DFT results

compound, symmetry, case, lab value, functional, volume [A^3/atom]
As4S5, P21/m, -, volume = 25.17 Å³/atom (diffraction), PET-MAD-S 1.6+D3(BJ) (machine-learned potential), 25.3
HfNbRh₆, No. 123, -, -, BEEF-vdW, 15.2
HgTl2PbCl4, C2/m, -, -, PBE0+SOC, 32.8
cubic BaNbO₃, -, -, volume = 13.18 Å³/atom (diffraction), HISS, 13.5
Zn₃Se₂Te, No. 119, under uniaxial strain of +3% in the [100] direction, -, GGA-PBEsol, 24.5
Zr₂AgAu₂, No. 127, -, -, r²SCAN, 20.0
Bi2Se3, P-3m1, -, Bi2Se3 (R-3m): volume = 28.38 Å³/atom (diffraction), rev-vdW-DF2, 29.8
ordered InAs₀.₈Sb₀.₂, No. 119, under uniaxial strain of +0.8% in the [001] direction, -, HISS+SOC, 29.1